With PBE0, we obtain for the Sr(Hf)–Y(Hf) center in m-HfO2 an E_bind (isolated defects minus complex) for Sr(Hf)[2-] + Y(Hf)[1-] → (Sr(Hf)-Y(Hf))[3-] of -0.35 eV.

Calculations on SrF2(110) [Fm-3m] on an IrP3(110) [Im-3] substrate with r2SCAN+rVV10 with HSE06 band edges yield a band offset VBM(SrF2) − VBM(IrP3) of -6.26 eV and a band offset CBM(SrF2) − CBM(IrP3) of 2.12 eV.

With r2SCAN+rVV10 with HSE06 band edges, we obtain for a Cu(110) [Fm-3m]/Bi12GeO20(110) [I23] stack (remark: this method failed a lab check: a barrier's change between two metals on one substrate) a Schottky barrier height for holes of 2.32 eV.

With r2SCAN+U shifted to the HSE06 gap, we obtain for K2NiP2O6 [R-3m, rhombohedral] a static index of refraction (electronic only) of 1.71, an ion-clamped dielectric constant of 2.93, a n(589 nm) of 1.73, a long-wavelength Δn of 0.015, a Δn(589 nm) of 0.013 and a ν_d of 47.

Calculations on the Al(B)–v(B) center in hexagonal BN with HSE (remark: Al_B–v_B(0) has rearranged away from the named sites) yield a magnetic moment (q = 0) of 1 μB.

Calculations on NiMnTi2O6 [R3, rhombohedral] (at 300 K) with r2SCAN+U yield a size of cubic forces relative to harmonic forces in per cent for classical thermal motion of 15, a percentage of the inverse lifetime of heat-carrying phonons due to four-phonon collisions of 5 and a percent of lattice heat conduction due to interband phonon tunneling of 5.

Calculations on the RuCo2Ag(11-20) surface [P3m1, trigonal] (5.3 Å film) with PBEsol+DMFT yield a largest paramagnetic-state d-shell local moment at long times of 1.556 μB, a largest instantaneous d-shell magnetic moment of 1.847 μB and a m*/m_band of 3.399.

With r2SCAN and r2SCAN+rVV10, we obtain for ordered MgTe0.75Se0.25 [P-4m2, tetragonal] a low-frequency dielectric constant of 7.

Calculations on Co(SO4)F [P-1, triclinic] with r2SCAN+U yield a n(F 2p) per atom summed over filled states of 5.7 and a mean energy of the filled fluorine 2p states measured from the valence band edge of -3.21 eV.

Calculations on GaP [P42/mnm, tetragonal] with r²SCAN yield a vibrational frequency with the highest IR intensity of 365 cm-1, an IR intensity of the most intense mode of 276 km/mol, a total IR intensity of 609 km/mol and a highest longitudinal-optic (LO) polar mode frequency of 414 cm-1. When GaP (zincblende, F-43m) is measured, the zone-centre LO phonon is 403 cm⁻¹ (Raman).

Calculations on NaCuSnO3 [Pnma, orthorhombic] with r²SCAN yield a mean Bader charge on sodium atoms of 0.88 e, a mean Bader charge on copper atoms of 0.53 e, a mean Bader charge on tin atoms of 2.50 e and a mean Bader charge on oxygen atoms of -1.30 e.

With a learned potential, we obtain for glassy Al2O3-MgO-SiO2-TiO2 (34.7 mol% MgO, 15.3 mol% SiO2 and 11.1 mol% TiO2, balance Al2O3) a mass per unit volume of 2.896 g/cm^3, a total atomic number density of 83.445 atoms/nm³ and a ⟨CN_cation⟩ of 4.506.

With r²SCAN, we obtain for AgSiF6 [P-1, triclinic] a mass-specific isochoric heat capacity at 298 K of 0.612 J/(g K).

With r2SCAN+U+rVV10, we obtain for AgCrSnCl6 [P312, trigonal] a m_e* of 1.90 mₑ.

With r²SCAN, we obtain for Ge2O3F2 [P-1] a volume per atom of 10 Å^3/atom.

Calculations on BaPdGa3 [I4mm, tetragonal] with r²SCAN yield a n(Ba 5p) per atom summed over filled states of 5.9, a band center ε_5p − E_F of occupied Ba states of -13.27 eV, a n(Pd 4d) per atom summed over filled states of 9.3, a band center ε_4d − E_F of occupied Pd states of -3.14 eV, a n(Ga 4s) per atom summed over filled states of 1.2 and a band center ε_4s − E_F of occupied Ga states of -5.95 eV.

With r²SCAN, we obtain for melt-quenched amorphous Ti45Zr27Cu22Ni6 (remark: a learned potential made the glass) a density (d) of 6.147 g/cm^3, a mean number of nearest neighbours of 12.25, an average bond distance of 2.897 angstrom and a formation energy of 0.008 eV atom⁻¹.

Calculations on Fr2LiAlAs2 [Ibam] with r2SCAN+rVV10 yield a hole eff. mass (a direction) of 1.1 mₑ and an effective hole mass along the crystallographic c axis of 2.4 mₑ.

Calculations on v(Ga) in Bi3GaS6 [Cmc21, orthorhombic] (in the growth that favours it most) with r2SCAN+rVV10 with HSE06 band edges (remark: further charges may be stable) yield a ΔE_f(q = +3) with the Fermi energy at the VBM of -1.91 eV, a ΔE_f(q = +2) with the Fermi energy at the VBM of -0.57 eV, a ΔE_f(q = +1) with the Fermi energy at the VBM of 0.09 eV, a ΔE_f(q = 0) with the Fermi energy at the VBM of 2.22 eV, a ΔE_f(q = -1) with the Fermi energy at the VBM of 2.37 eV and a ΔE_f(q = -2) with the Fermi energy at the VBM of 4.09 eV.

Calculations on C49 TiSi2 with r²SCAN (remark: metallic, and in good metals electrons carry most of the heat) yield a Wiedemann–Franz electronic thermal conductivity at room temperature of 43 W/m·K, a bulk modulus divided by modulus of rigidity of 1.17, a longitudinal elastic wave velocity (v_l) of 8.44 km s⁻¹, a S-wave velocity V_S of 5.33 km s⁻¹, a Debye velocity of 5.87 km s⁻¹, a Debye temperature θ_D of 722 K and a κ_ph,min of 1.8 W/m·K. Measurements on TiSi2 (Fddd) find a longitudinal speed of sound of 8.63 km/s (at room temperature, from the elastic constants, on a single crystal), a transverse speed of sound of 5.34 km/s (at room temperature, from the elastic constants, on a single crystal), a mean speed of sound of 5.894 km/s (single crystal, Hill average of Nakamura's measured single-crystal elastic constants) and a Debye temperature of 662 K (single crystal, calorimetric, T^3 term of the specific heat).

Calculations on Y2PtCd [Fm-3m] with r²SCAN yield a volume per atom of 23 Å^3/atom.

With r²SCAN, we obtain for Ba2PuHfO6 [R-3] a ΔE_hull of 23 meV atom⁻¹, an E_coh per atom of 6.55 eV atom⁻¹, a theoretical density of 8.42 g/cm^3 and a formation energy per atom including spin-orbit coupling of -3.497 eV atom⁻¹.

Calculations on Mg3Pd4Ga2 [P-3m1] with r²SCAN yield a gallium electric field gradient (V_zz) of 1.75 ×10²¹ V/m², an asymmetry parameter η of the Ga EFG tensor of 0.03, a magnitude of the Ga quadrupole coupling constant of 7.23 MHz and a highest zero-field quadrupole resonance frequency of the Ga nuclei of 3.62 MHz.

Calculations on glassy Al0.29Hf0.27Sr0.27Si0.17O1.17N0.28 with r²SCAN (remark: a learned potential made the glass) yield a static relative permittivity of 12.261.

Calculations on CH6ClNO [Pbcm, orthorhombic] with r2SCAN+rVV10 yield a ΔE_hull of 302 meV atom⁻¹, an E_coh per atom of 3.51 eV atom⁻¹ and a theoretical density of 1.43 g/cm^3.

With HSE, we obtain for C16H17BrClNO2 [P-1, triclinic] a theoretical smallest direct gap of 5.31 eV and a theoretical SOC-corrected band gap of 5.27 eV.

With the bands' velocities (r2SCAN, with PBEsol's spin-orbit correction), we obtain for NiPd2Sn4 [R-3m, rhombohedral] a plasma energy ħω_p calculated with r2SCAN, including any SOC shift of 6.30 eV.

Calculations on stishovite (SiO2) [P42/mnm, tetragonal] with r²SCAN yield a ΔH_f of -2.9 eV atom⁻¹. As measured, it has a formation enthalpy of -874.4 kJ/mol, or -3.0207 eV/atom (stishovite, 298 K).

With r²SCAN, we obtain for CaGaN [P4/nmm, tetragonal] a ρ(300 K) of 14 micro-ohm cm.

With r2SCAN+rVV10 shifted to the HSE06 gap, we obtain for AgInGa4Te8 [C2, monoclinic] a static index of refraction (electronic only) of 3.07, an ion-clamped dielectric constant of 9.42, a n(589 nm) of 3.81, a long-wavelength Δn of 0.039, a Δn(589 nm) of 0.110 and an optical absorption edge at 1 μm⁻¹ (direct transitions only) of 1.65 eV.

Calculations on Sr2CuH6 [P-3m1, trigonal] with GGA-PBEsol yield a theoretical band gap of 0.0 eV.

With r2SCAN+rVV10 with HSE06 band edges, we obtain for CdO(100) [Fm-3m] on a Gd2Ti2O7(100) [Fd-3m] substrate (remark: 4f levels left out) a band offset VBM(CdO) − VBM(Gd2Ti2O7) of 0.467 eV and a band offset CBM(CdO) − CBM(Gd2Ti2O7) of -3.15 eV.